formula & symmetry & system & method & remark & result & experiment \\
\hline
barium carbide BaC$_{2}$ & C2/c & p-type transport & HSE06 + SOC & - & thermoelectric power at 600 K and a carrier density of 1e+18 cm⁻³ 833 μV K⁻¹; thermoelectric power at 600 K and a carrier density of 1e+19 cm⁻³ 635 μV K⁻¹; thermoelectric power at 600 K and a carrier density of 1e+20 cm⁻³ 436 μV K⁻¹; thermoelectric power at 600 K and a carrier density of 1e+21 cm⁻³ 238 μV K⁻¹ & - \\
intermetallic Cu$_{4}$Au$_{5}$In & P4/mmm & - & DFT (r2SCAN) & - & DOS at E$_{F}$ with SOC 0.28 per eV per atom & - \\
(010) MgMnSi$_{2}$O$_{6}$ surface & C2/c & MgO$_{2}$-terminated, with MnO$_{2}$ beneath & r2SCAN+U & - & surface LUMO depth below the bulk conduction band minimum 0.22 eV; mean of the two principal surface stresses (tension positive) 1.0 N/m & - \\
OsF5 & P21/c & - & r2SCAN+rVV10 & - & magnetic moment 0.0 μB/atom & - \\
Zr2TiNi3PdAs4 & Pm & - & DFT (r2SCAN) & - & EFG V$_{zz}$ (Ti) -1.61 ×10²¹ V/m²; asymmetry parameter η of the Ti EFG tensor 0.73; Ti NQCC (absolute value) 9.61 MHz; highest-frequency Ti NQR line 1.94 MHz & - \\
intermetallic HfRuPt$_{2}$ & P4/mmm & - & DFT (r2SCAN) & - & imaginary dielectric function ε$_{2}$ (interband only) at 0.5 eV 37; imaginary dielectric function ε$_{2}$ (interband only) at 0.75 eV 39; imaginary dielectric function ε$_{2}$ (interband only) at 1 eV 33; imaginary dielectric function ε$_{2}$ (interband only) at 1.25 eV 33; imaginary dielectric function ε$_{2}$ (interband only) at 1.5 eV 27; imaginary dielectric function ε$_{2}$ (interband only) at 2 eV 18 & - \\
intermetallic La$_{4}$Cu$_{3}$Zn & Pmm2 & - & DFT (r2SCAN) & - & La 5d contribution to N(E$_{F}$) in states per eV per La atom 1.27; La 4f contribution to N(E$_{F}$) in states per eV per La atom 0.12; Cu 3d contribution to N(E$_{F}$) in states per eV per Cu atom 0.093; Zn 3d contribution to N(E$_{F}$) in states per eV per Zn atom 0.011 & - \\
ScPtSb(110) covered by Cr$_{2}$AlC(0001) & - & - & r2SCAN+rVV10 with HSE06 band edges & this method failed a lab check: a barrier's change between two metals on one substrate & n-type SBH 0.84 eV; p-type SBH -0.07 eV & - \\
calcium lanthanum silver silicide CaLaAg$_{4}$Si$_{4}$ & P4/mmm & - & DFT (r2SCAN) & - & ρλ product along the least favorable axis 22.2 ×10⁻¹⁶ Ω m² & - \\
(10$\bar{1}$1) TiP-type HfP surface & - & Hf-terminated, with P beneath & DFT (r2SCAN) & - & work function Φ 3.4 eV & - \\
Co1 Mn2 Rh1 Zn4 & P4/mmm, No. 123 & 2 + 2 superlattice & DFT (r2SCAN) & - & atomic volume 13 Å³/atom & - \\
intermetallic Rh$_{3}$PdZn$_{4}$ & I4/mmm & - & DFT (r2SCAN) & - & Zn NQCC (absolute value) 2.15 MHz; highest-frequency Zn NQR line 0.577 MHz & - \\
mercury zinc sulfide HgZn$_{3}$S$_{4}$ & Pmn2$_{1}$ & Au replacing Hg ($\mathrm{Au_{Hg}}$) & the study of a defect (r2SCAN, against HSE06's band edges, with one trapped carrier's self-interaction removed) & - & defect formation energy at mid-gap under the most favorable growth conditions 0.93 eV & - \\
intermetallic CuAu$_{3}$ & I$\bar{4}$3m & - & DFT (r2SCAN) & - & shear elastic modulus 20 GPa; Young's modulus (Y) 59 GPa & - \\
Ca3Ga9Al2 & Immm & - & DFT (r2SCAN) & - & reflectance at 450 nm 66 %; reflectance at 550 nm 65 %; reflectance at 633 nm 64 %; reflectance at 650 nm 63 % & - \\
MgCr2O4 & Cmcm & - & r2SCAN+U & - & formation energy per atom -2.5 eV/atom & MgCr2O4 (Fd-3m): formation enthalpy -1784 kJ/mol (298.15 K, assessed experimental thermochemistry) \\
zirconium palladium antimonide ZrPdSb & Pnma & - & DFT (LDA) & doubtful: it includes the strain energy of another functional's geometry & formation energy per atom -0.8 eV/atom & - \\
calcium hafnium sulfide CaHfS$_{3}$ & Pnma & evaluated at temperature T = 300 K & DFT (r2SCAN) & - & lattice thermal conductivity along the a axis 2.5 W/m-K; κ$_{ph}$ ∥ b 2.5 W/m-K; lattice thermal conductivity along the c axis 2.3 W/m-K & - \\
YC$_{2}$ deposited on β-Ga$_{2}$O$_{3}$(001) & - & - & DFT (r2SCAN) & - & specific interfacial energy -2.99 J/m2 & - \\
RbNbOBr$_{4}$ & C2 & evaluated at temperature T = 300 K & r2SCAN+rVV10 & - & ω at 50% κ$_{ph}$ accumulation (100 nm grains) 62 cm⁻¹; ω at 90% κ$_{ph}$ accumulation (100 nm grains) 802 cm⁻¹ & - \\
strontium rhodium iridium silicide Sr$_{2}$RhIrSi$_{2}$ & P$\bar{4}$m2 & - & r2SCAN+rVV10 & - & EFG V$_{zz}$ (Si) -0.70 ×10²¹ V/m²; asymmetry parameter η of the Si EFG tensor 0.56 & - \\
Ti2CoNiIr2Ga2 & P-4m2 & - & DFT (r2SCAN) & - & DOS at the Fermi level 0.47 per eV per atom & - \\
indium gallium sulfide InGaS$_{3}$ & P6$_{1}$ & biaxially strained by -2% in the (0001) plane & DFT (r2SCAN) & - & conduction-band effective mass 0.25 m_e & - \\
AlAs(110)/RbLaO$_{2}$(10$\bar{1}$4) heterojunction & - & - & r2SCAN+rVV10 with HSE06 band edges & - & VBO (AlAs relative to RbLaO$_{2}$) 0.986 eV; CBO (AlAs relative to RbLaO$_{2}$) -1.78 eV & - \\
thorium copper arsenide ThCu$_{2}$As$_{2}$ & Pnma & slab: large & RPBE & −0.61 eV on another face & DFT-RPBE CO adsorption energy -1.56 eV & - \\
Be$_{2}$SeS & I$\bar{4}$2d & N replacing S ($\mathrm{N_{S}}$), Δμ at the growth limit of lowest defect ΔH$_{f}$ & r2SCAN with HSE06 band edges & further charges may be stable & formation energy at the VBM for charge state +1 3.37 eV; formation energy at the VBM for charge state 0 2.44 eV; formation energy at the VBM for charge state -1 2.72 eV & - \\
silicon magnesium aluminum oxide glass (Si$_{0.41}$Mg$_{0.31}$Al$_{0.28}$O$_{1.55}$) & - & - & r2SCAN+rVV10 & a learned potential made the glass & specific mass 2.75 g cm⁻³ & - \\
bismuth magnesium niobium oxide Bi$_{3}$Mg$_{2}$Nb$_{3}$O$_{14}$ & R$\bar{3}$m & - & DFT (r2SCAN) & - & Nb NQCC (absolute value) 79.0 MHz; highest-frequency Nb NQR line 12.3 MHz & - \\
intermetallic Sr$_{2}$Ag$_{2}$Al$_{3}$ & C2/m & - & DFT (r2SCAN) & - & C44 43.6 GPa; C55 25.2 GPa; C66 22.1 GPa; C15 -5.5 GPa; C25 1.8 GPa; C35 16.0 GPa & - \\
niobium ruthenium germanide NbRuGe & Pnma & - & DFT (r2SCAN) & - & DOS at the Fermi level 0.73 per eV per atom & - \\
CuZn & C2/m & - & DFT (r2SCAN) & - & closest Cu–Zn contact distance 2.54 angstrom & - \\
Co5Ni2Pt & Pmmn & - & r2SCAN + SOC & - & nickel orbital moment m$_{orb}$ for S ∥ a 0.039 Bohr magnetons & - \\